DFT results

* wurtzite indium antimonide (InSb): PBEsol lowest zone-center optical phonon frequency (negative if imaginary) 26.65 cm-1, isotropically averaged linear thermal expansion coefficient (TEC) at 300 K 4.734 ppm/°C, basal-plane linear expansion coefficient α_⊥ at 300 K 4.374 ppm/°C, linear thermal expansion coefficient parallel to the c axis at 300 K 5.455 ppm/°C, heat-capacity-weighted average of the mode Grüneisen parameters at 300 K 0.521, Cp (300 K) 48.48 J/(mol K); vs measured: InSb (F-43m): linear thermal expansion coefficient 4.9 10⁻⁶/K (293 to 333 K), linear thermal expansion coefficient 5.15 10⁻⁶/K (300 K), Grüneisen parameter 0.56 (high-temperature value, thermal expansion), heat capacity 11.82 cal/(mol K) (298 K); InSb (I, F-43m): linear thermal expansion coefficient 5.04 10⁻⁶/K (single crystal, 300 K)
* NaMgSb in P4/nmm: PET-OMAD-S (machine-learned potential) isotropically averaged linear thermal expansion coefficient (TEC) at 300 K 28.09 ppm/°C, heat-capacity-weighted average of the mode Grüneisen parameters at 300 K 1.558, Cp (300 K) 74.28 J/(mol K), S(298.15 K) 115.14 J/(mol K)
* rock-salt sodium fluoride (NaF): PET-OMAD-S (machine-learned potential) isotropically averaged linear thermal expansion coefficient (TEC) at 300 K 35.05 ppm/°C, heat-capacity-weighted average of the mode Grüneisen parameters at 300 K 1.624, Cp (300 K) 47.72 J/(mol K), S(298.15 K) 52.28 J/(mol K); vs measured: linear thermal expansion coefficient 32.5 10⁻⁶/K (NaCl structure, 300 K, X-ray), Grüneisen parameter 1.57 (298.15 K, thermodynamic), heat capacity 46.9 J/(mol K), standard entropy 51.2 J/(mol K) (cubic, 298 K)
* CrMo3 in Fm-3m: PBEsol isotropically averaged linear thermal expansion coefficient (TEC) at 300 K 5.530 ppm/°C, heat-capacity-weighted average of the mode Grüneisen parameters at 300 K 1.693, Cp (300 K) 94.36 J/(mol K), S(298.15 K) 109.76 J/(mol K)
* CuBeSi in F-43m: r2SCAN, harmonic ω_upper/ω_lower of the lowest phonon gap (r2SCAN, 1 if none) 1.25, zero-point energy (r2SCAN) 51.8 meV per atom, vibrational contribution to the entropy at 298 K using the r²SCAN functional 66.6 J/(mol K)
* YPd2Ge2 in I4/mmm, element: Ge: PBEsol, harmonic ω_upper/ω_lower for the first phonon band gap (PBEsol, 1 if none) 1.08, zero-point vibrational energy calculated with PBEsol 26.7 meV per atom, vibrational contribution to the entropy at T = 298 K from DFT-PBEsol 187.5 J/(mol K), mean vibration frequency ⟨ω⟩ of germanium atoms with the PBEsol functional 179 cm-1, PBEsol ⟨F⟩ of Ge 157 N/m, 1D u_rms (Ge, 0 K, PBEsol) 0.0414 angstrom
* ordered Si0.125Ge0.875 in P-43m: PBEsol isotropically averaged linear thermal expansion coefficient (TEC) at 300 K 5.720 ppm/°C, heat-capacity-weighted average of the mode Grüneisen parameters at 300 K 0.725, Cp (300 K) 22.82 J/(mol K), S(298.15 K) 30.54 J/(mol K)
* wurtzite zinc sulfide (ZnS) in P6_3mc: PET-OMAD-S (machine-learned potential) lowest zone-center optical phonon frequency (negative if imaginary) 71.43 cm-1, isotropically averaged linear thermal expansion coefficient (TEC) at 300 K 8.506 ppm/°C, basal-plane linear expansion coefficient α_⊥ at 300 K 8.646 ppm/°C, linear thermal expansion coefficient parallel to the c axis at 300 K 8.226 ppm/°C, heat-capacity-weighted average of the mode Grüneisen parameters at 300 K 0.984, Cp (300 K) 45.34 J/(mol K); vs measured: linear thermal expansion coefficient 6.2 10⁻⁶/K (wurtzite 2H, 298 K, average coefficient); ZnS (phase not stated): Grüneisen parameter 0.75 (high-temperature value, thermal expansion), heat capacity 45.19 J/(mol K) (298 K)
* AcRhH3 in Pm-3m: PBEsol, harmonic, at constant volume harmonic lattice specific heat at 298 K computed with the PBEsol functional 75.5 J/(mol K)
* NaCl-type sodium hydride (NaH): PBE (remark: doubtful) isotropically averaged linear thermal expansion coefficient (TEC) at 300 K 37.49 ppm/°C, heat-capacity-weighted average of the mode Grüneisen parameters at 300 K 1.284, Cp (300 K) 36.18 J/(mol K), S(298.15 K) 39.10 J/(mol K); vs measured: linear thermal expansion coefficient 64 10⁻⁶/K (300 to 673 K), heat capacity 36.39 J/(mol K) (298 K), standard entropy 40 J/(mol K) (cubic, 298 K)
* CaCd2P2 in P-3m1: PET-OMAD-S (machine-learned potential) S(298.15 K) 174.60 J/(mol K)
* Ta2NbB6 in R-3m: PBEsol isotropically averaged linear thermal expansion coefficient (TEC) at 300 K 5.891 ppm/°C, heat-capacity-weighted average of the mode Grüneisen parameters at 300 K 1.830, Cp (300 K) 150.03 J/(mol K), S(298.15 K) 134.01 J/(mol K)
* BaZnPF in P4/nmm, temperature: 300: self-consistent phonons (a learned potential corrected by r2SCAN, on DFT's structure as the potential relaxed it when warm) vibrational free energy F_vib at T = 300 K (SCPH, r²SCAN-corrected ML potential) -20.1 meV per atom, S_vib (300 K, SCPH, r2SCAN-corrected MLIP) 132.4 J/(mol K), onset temperature of phonon stability (SCPH, ML potential corrected to r²SCAN) 0.0 K
* BaPtSb in P6_3/mmc: PBEsol with the coupling to phonons Sommerfeld constant γ 13.85 mJ/(mol K²); vs measured: BaPtSb (P-6m2): Sommerfeld coefficient 6.87 mJ/(mol K²) (by heat capacity, on single crystals)
* LiZn2FeO4 in I4/mmm: a learned potential, quasi-harmonic to first order, at constant pressure, on a structure that the potential relaxed and DFT didn't C_p at 300 K (MLIP) 165.6 J/(mol K)
* BaSiF6 in R-3m: PBEsol S(298.15 K) 182.96 J/(mol K); vs measured: standard entropy 163 J/(mol K) (295 K, standard-value table reproduced from Lange's Handbook)